Simulation summary

KInTe$_2$O$_6$ in Pnma, absolute temperature 300 K by r²SCAN => phononic part of the thermal conductivity for heat flow along the crystallographic a axis 1.2 W/m·K, κ$_L$,b 2.2 W/m·K, c-axis lattice thermal conductivity 0.97 W/m·K
Al$_2$ScSi in I4/mmm by HSE => elastic-constant Debye temperature T$_D$ 627.1 K
ScHoS$_3$ in Pnma by HSE (remark: 4f levels left out) => calculated band-gap energy 2.72 eV
Ga$_3$RuNb$_2$ in P6$_3$/mmc by r²SCAN => density of states at the Fermi level 0.69 per eV per atom
La$_2$OSeF$_2$ in R$\bar{3}$m by r²SCAN => nearest-neighbour La–O distance 2.37 angstrom, nearest-neighbour La–F distance 2.41 angstrom, nearest-neighbour La–Se distance 3.15 angstrom
HfZrGeS$_6$ in P3m1 by rVV10 => G$_{VRH}$ 23.42 GPa, E$_{Hill}$ 58.63 GPa, C$_{11}$ 128.5 GPa, C$_{12}$ 35.00 GPa, C$_{13}$ 11.89 GPa
Mo$_{10}$Ag$_6$O$_{33}$ in P$\bar{1}$, N substituting for O, Wyck. 2i, x/a = 0.19, y/b = 0.18, z/c = 0.52 by r²SCAN with HSE06 band edges => unpaired electron count at charge +1 0.00, unpaired electron count at charge 0 1, unpaired electron count at charge -1 0.00
La3WO6(BO3) in P63, (11-20) surface, ending in La over La and 2 O, from the bulk band edges by r²SCAN => valence band maximum below the vacuum level 5.24 eV
Ru$_7$TiO$_{16}$ in Immm by r²SCAN => C44 120 GPa, C55 123 GPa, C66 36.2 GPa
Pt$_3$Ca$_2$Si$_5$ in Ibam by r²SCAN => 5d orbital population per Pt atom (occupied states) 9.0, band center ε_5d − E$_F$ of occupied Pt states -4.56 eV, 3p orbital population per Si atom (occupied states) 3.0, band center ε_3p − E$_F$ of occupied Si states -4.08 eV
IrMgLi$_2$O$_4$ in P2/m, neutral Mg vacancy defect, calculated in a cell of 32 atoms by HSEsol => total magnetization of the cell 5.998 Bohr magnetons, largest atomic spin magnetic moment 0.881 Bohr magnetons
SnHf$_6$Sb$_2$ in P$\bar{6}$2m by r²SCAN => ħω_p (intraband, unscreened) 1.62 eV, lowest bulk plasmon energy 17.53 eV, localized surface plasmon resonance quality factor −ε$_1$/ε$_2$ at 633 nm 0.19, solar energy absorption of an opaque layer 44 %, visible light transmittance of a 10 nm film 22 %, width of the photon-energy range with hyperbolic dispersion 0.00 eV
Sc4In3N7 in R3m by GGA-PBEsol => heat of formation -1.09 eV/atom
Al$_2$BaGe$_2$O$_8$ in C2/c by HSE => calculated E$_g$ (direct) 5.93 eV, calculated band gap with SOC 5.93 eV
In$_{0.625}$Ga$_{0.375}$As/In$_{0.5625}$Al$_{0.4375}$As heterojunction grown on In$_{0.5}$Ga$_{0.5}$As(110) by HSE06 + spin-orbit coupling => E$_c$(In$_{0.5625}$Al$_{0.4375}$As) - E$_c$(In$_{0.625}$Ga$_{0.375}$As) 0.483 eV, E$_v$(In$_{0.625}$Ga$_{0.375}$As) - E$_v$(In$_{0.5625}$Al$_{0.4375}$As) 0.265 eV, calculated band gap E$_g$ of In$_{0.625}$Ga$_{0.375}$As 0.563 eV, calculated band gap E$_g$ of In$_{0.5625}$Al$_{0.4375}$As 1.311 eV
BeKPO$_4$ in Pna2$_1$, interstitial H by HSE => E(-1/+1) - E$_{VBM}$ 4.21 eV, E$_{CBM}$ - E(-1/+1) 2.99 eV
NdSBr in P4/nmm by LDA => largest atomic spin magnetic moment 3.404 Bohr magnetons
rhombohedral Bi(01$\bar{1}$2)/monoclinic TiS$_3$(001) by r²SCAN+rVV10 => minimum atom–atom distance between film and substrate 3.44 angstrom, interfacial dipole energy -0.99 eV
ZrTe in P4/nmm, (001) plane strained biaxially by -2.4% by r²SCAN+D3(BJ) => mean atomic volume 24.4 Å^3/atom; vs measured: unstrained ZrTe (P-6m2): volume 23.68 Å³/atom (diffraction)
Bi$_3$SbTe$_6$ in R$\bar{3}$m by r²SCAN+rVV10 shifted to the HSE06 gap => n$_∞$ 5.23, optical permittivity ε$_{opt}$ 27.3, n at 589 nm 6.72, optical anisotropy Δn in the long-wavelength limit 0.298, double refraction for 589 nm light 1.397, threshold energy for direct absorption of 1 per micrometer 0.96 eV
Li3Ti8Co8NiSn3Sb5 in R3m by r²SCAN+rVV10 => mass per unit volume 7.52 g/cm^3, atomization energy per atom 4.53 eV/atom
ZnAu$_2$Sb in R$\bar{3}$m by r²SCAN => heat of formation -0.03 eV/atom
CdTlNa$_2$F$_8$ in Pmmm by r²SCAN => magnetization M 0.08 Bohr magnetons per atom
Ca2Bi2O2S3 in C2/m, (001) surface, ending in half a plane of S over Bi by r²SCAN => surface LUMO depth below the bulk conduction band minimum 0.11 eV, half the trace of the surface stress tensor (tensile positive) 1.2 N/m
BaBeGeO4 in Cm by HSE => calculated smallest valence-to-conduction band gap at the same k-point 5.878 eV
C$_{12}$H$_{10}$Cl$_3$N$_2$Sb in P$\bar{1}$ by r²SCAN+rVV10 => C45 -0.1 GPa, C46 1.2 GPa, C56 -0.1 GPa
Cs4K2CuSi2O8 in P42/mnm by r²SCAN => m$_e$* (DOS) 12 m₀, N$_C$ (300 K) 1.1e+21 per cm³, energy offset of the next same-spin conduction band 0.00 eV, ΔE from CBM to opposite-spin CBM 1.41 eV, m$_h$* 22 m₀, hole DOS mass m$_{dh}$ 11 m₀
Au$_6$CuPd$_5$ in Immm by r²SCAN => total DOS at the Fermi energy calculated with SOC 0.44 per eV per atom
CuBa$_2$O$_2$Cl in R$\bar{3}$m by r²SCAN => Fröhlich coupling constant α for electrons 3.91, electron polaron binding energy 134 meV, effective mass of the electron polaron 3.4 m₀, effective LO phonon energy ħω_LO 32 meV
Ba$_2$KAsO in Pnma by r²SCAN+rVV10 => mean atomic volume 28.4 Å^3/atom
FeMnMg$_{30}$O$_{32}$ in Pmmm, absolute temperature 300 K by r²SCAN+U => heat-carrier mean free path (median) 200 nm, median group velocity of heat-carrying phonons 6.1 km s⁻¹, median relaxation time of heat-carrying phonons 35 ps
Sc$_4$Ca$_2$P$_3$O$_2$ in I4/mmm by r²SCAN => bulk elastic modulus 98 GPa